DFT results

Within DFT-r2SCAN, Sc3CrN4 in P2/c is found to have an a of 5.396 Å, a unit cell dimension b of 6.250 Å, a lattice constant c of 5.412 Å, a theoretical density of 4.686 g/cc, an average nearest-neighbor distance ⟨dNN⟩ of 2.179 Å and an interaxial angle β in the conventional cell of 109.4 °.
chalcopyrite ZnGeAs2 in I-42d was studied in vdW-DF-cx, where its a equals 5.668 Å and its lattice constant c equals 11.202 Å. In the lab, it shows a = 5.672, c = 11.153 Å (chalcopyrite, 298 K).
Ir2Pt2Cu3 in P-1 was studied in DFT-r2SCAN, where its a equals 2.708 Å, its unit cell dimension b equals 5.911 Å, its lattice constant c equals 6.594 Å, its theoretical density equals 16.87 g/cc, its average nearest-neighbor distance ⟨dNN⟩ equals 2.611 Å and its mean separation ⟨d⟩ between copper and its 12 closest neighbors equals 2.676 Å.
Within DFT-PBEsol, Zn2PN3 in Cmc2_1 is found to have an a of 9.295 Å, a unit cell dimension b of 5.429 Å and a lattice constant c of 4.938 Å. Experimentally, it has a = 9.378, b = 5.477, c = 4.924 Å (powder X-ray diffraction, on the paper's own axes).
IrSe2 in Pnma was studied in r²SCAN+D3, where its a equals 21.026 Å, its unit cell dimension b equals 3.746 Å and its lattice constant c equals 5.948 Å. Experiment gives it a = 20.94, b = 3.74, c = 5.93 Å (diffraction, on the paper's own axes).
Within DFT-r2SCAN, WPtCu in P4/nmm is found to have an a of 2.753 Å, a lattice constant c of 11.22 Å, a theoretical density of 17.27 g/cc, an average nearest-neighbor distance ⟨dNN⟩ of 2.630 Å and a minimum atomic pair distance r_min of 2.475 Å.
Within DFT-r2SCAN, Pd7Al in I4/mmm (under biaxial strain of -1.6% in the (001) plane) is found to have an a of 3.826 Å, a lattice constant c of 15.95 Å, a theoretical density of 10.98 g/cc, an average nearest-neighbor distance ⟨dNN⟩ of 2.705 Å, a smallest first-neighbour distance of palladium of 2.705 Å and a maximum distance from Pd to its first-shell neighbors of 2.819 Å.
Within DFT-r2SCAN, tin replacing scandium (site 2 of 4) in Sc2InAlN4 in Pmm2 (with 25% tin) is found to have an a of 3.145 Å, a unit cell dimension b of 4.464 Å, a lattice constant c of 12.93 Å, an average nearest-neighbor distance at the 6-coordinate dopant site of 2.237 Å and an atomic volume change ΔΩ/Ω0 of 2.631 %.